Computed values

AcInF6 (Fm-3m)
functional: DFT (r2SCAN)
E above hull: 110 meV atom⁻¹
cohesive energy: 4.98 eV/atom
ρ: 4.17 g/cm3
SOC-corrected formation energy: -3.578 eV/atom

CaAg₂CrO₅ (I4/mcm)
functional: DFT-PBEsol
atomic volume: 13.7 Å³ per atom

Pd3Cu3Au2 (Pmmm)
functional: DFT (r2SCAN)
number of 4d electrons per palladium atom in filled states: 9.4
occupied Pd 4d band center relative to the Fermi level: -2.46 eV
number of 3d electrons per copper atom in filled states: 9.8
occupied Cu 3d band center relative to the Fermi level: -2.22 eV
number of 5d electrons per gold atom in filled states: 9.7
occupied Au 5d band center relative to the Fermi level: -4.50 eV

MgAg₂GeTe₄ (I4̄2m), (100) slab, 9.5 Å film
functional: DFT (r2SCAN)
surface ionisation energy: 5.38 eV

MgZn3O4 (Pmn21)
functional: DFT (r2SCAN)
static εr: 7.9

Sr₂CdPbTe₄ (P2/m)
functional: DFT-PBEsol
elastic Debye temperature θD: 182.2 K

I41/amd Sn(110) on P63/mmc Ti3AlC2(0001), fit 2
functional: r2SCAN+rVV10
work of separation: 3.21 J/m²
minimum atom–atom distance between film and substrate: 2.82 Å
ΔΦ (Sn relative to Ti₃AlC₂): -0.343 eV

FeNi₅Al₆ (Cmmm)
functional: DFT (r2SCAN)
single-crystal elastic constant C11: 325 GPa
single-crystal elastic constant C12: 53.6 GPa
single-crystal elastic constant C13: 137 GPa
single-crystal elastic constant C22: 322 GPa
single-crystal elastic constant C23: 138 GPa
single-crystal elastic constant C33: 233 GPa

yuanjiangite (AuSn)
functional: PET-OMat-S (machine-learned potential)
bulk modulus: 67 GPa

Bi₂(CO₃)₃ (I2₁3)
functional: hybrid DFT (HSE06)
calculated Eg^dir: 5.19 eV
calculated band gap with SOC: 4.25 eV
calculated Eg^dir (with SOC): 4.33 eV

SnTe (Cmcm)
functional: r2SCAN+rVV10
atomic volume: 31.7 Å³ per atom
experiment: SnTe (Fm-3m): volume = 31.45 Å³/atom (diffraction)

NdFe₄Sb₁₂ skutterudite, (111) slab, top layer NdSb₃ (out of NdSb₆), then 3 Sb
functional: DFT (r2SCAN)
work function: 4.29 eV

CuAl2AsSe2 (I-4m2)
functional: hybrid DFT (HSE06)
calculated Eg^dir: 1.85 eV
calculated band gap with SOC: 1.79 eV

RuFeP₄ (P2/m)
functional: hybrid DFT (HSE06)
atomic volume: 13.3 Å³ per atom

tungsten ditelluride (001)/aluminum phosphide (110)
functional: r2SCAN+rVV10 with HSE06 band edges
remark: this method failed a lab check: a barrier's change between two metals on one substrate
n-type Schottky barrier height: 0.54 eV
p-type Schottky barrier height: 1.73 eV

ScBi (P6₃/mmc)
functional: r2SCAN+rVV10
rigidity modulus: 39.4 GPa
E: 98.4 GPa
Poisson coefficient: 0.25
ρ: 7.73 g/cm3
B: 64.9 GPa
universal elastic anisotropy index: 0.58

La₆Cu₈P₈O₃ (C222)
functional: DFT (r2SCAN)
plasma frequency: 1.77 eV
vF,rms: 3.80 ×10⁵ m/s
product of electrical resistivity ρ and carrier mean free path λ: 68.2 ×10⁻¹⁶ Ω m²
ωp,min: 0.64 eV
plasma frequency along the direction where it is highest: 2.12 eV
ρ0λ along the best axis: 48.3 ×10⁻¹⁶ Ω m²

HfPdAgSn (F4̄3m)
functional: DFT (r2SCAN)
lowest zone-centre optic mode frequency (negative when imaginary): 94.35 1/cm

Ca₂In (P6₃/mmc)
functional: DFT (r2SCAN)
bulk modulus: 31 GPa

ZnGeO₃ (Pnma), substitutional iron impurity at the zinc site (Fe_Zn), 1 in 8
functional: r2SCAN+rVV10
substitution energy E_sub: 0.86 eV

Al₂SnO₄ (Ama2), at 600 K
functional: DFT (r2SCAN)
κL: 2.8 W/m-K
isotopically pure κph: 2.8 W/m-K
polycrystalline lattice thermal conductivity (100 nm grain size): 2.3 W/m-K
lattice thermal diffusivity (D_lat): 1.0 mm²/s
heat capacity at constant volume (Cv): 2.64 MJ/(m³ K)
anharmonic linewidth/frequency (heat-capacity-weighted, %): 3.5

Rb3LaCe2S6 (C2/m)
functional: r2SCAN+rVV10
energy offset ΔE to the next same-spin valence band: 0.00 eV
depth of the opposite-spin valence-band top below the VBM: 2.07 eV

Ba₂Y₃Si₂O₈F₅ (Pba2)
functional: DFT (r2SCAN)
refractive index for light polarized along the a axis: 1.694
refractive index nb (E ∥ b): 1.720
index of refraction for c-polarized light: 1.682

IrCo₂Pt₂ (P4/n), on the lattice of IrCo2Ni2
functional: DFT-PBEsol
D(E) averaged from about 0.4 eV below to about 0.4 eV above EF: 1.220 states/eV per atom
spin polarization near EF: 0.85 %
maximum site-projected spin moment: 0.817 Bohr magnetons

Ag₂PbS₃ (P2₁/c)
functional: DFT (r2SCAN)
bulk modulus: 24 GPa

Sr₃W₂O₉ (C2/c)
functional: DFT (r2SCAN)
O rms displacement from equilibrium along a, ⟨u_a²⟩^(1/2), at 298 K: 0.103 Å
root mean square displacement (RMSD) of O along the crystallographic b axis at 298 K: 0.099 Å
√⟨u_c²⟩ of O at 298 K: 0.099 Å

Na₂Be₂AsP (Imma)
functional: MACE-MPA-0 (machine-learned potential)
transverse acoustic velocity vT in polycrystalline form: 3.328 km s⁻¹
elastic Debye temperature θD: 429.7 K

bixbyite Y₂O₃ (Ia3̄), Coᵢ migration, q=+1, unpaired electrons: 2
functional: DFT (r2SCAN)
three-dimensional migration energy: 1.05 eV

InAl(BO₃)₂ (R3̄)
functional: DFT (r2SCAN)
optical permittivity ε_opt: 3.27
vibrational part of the static dielectric constant: 5.49
refractive index: 1.81
Δn: 0.088
normal-incidence reflectance below the band gap: 0.083
high-frequency polarizability α∞: 9.38 Å³ per formula unit

CH₃N₄NaO₂ (P2₁/c)
functional: r2SCAN+rVV10
E above hull: 175 meV atom⁻¹
cohesive energy: 4.31 eV/atom
ρ: 1.97 g/cm3

La₂HgO₂S₂ (P4₂/nmc)
functional: DFT (r2SCAN)
number of 2p electrons per oxygen atom in filled states: 4.7
centroid of the occupied O 2p PDOS (E_VBM = 0): -2.41 eV
number of 3p electrons per sulfur atom in filled states: 4.9
centroid of the occupied S 3p PDOS (E_VBM = 0): -1.70 eV

Ti₆PdAs₂ (P6̄2m)
functional: DFT (r2SCAN)
number of 3d electrons per titanium atom in filled states: 3.0
occupied Ti 3d band center relative to the Fermi level: -1.53 eV
number of 4d electrons per palladium atom in filled states: 9.0
occupied Pd 4d band center relative to the Fermi level: -4.55 eV
number of 4s electrons per arsenic atom in filled states: 1.6
occupied As 4s band center relative to the Fermi level: -11.95 eV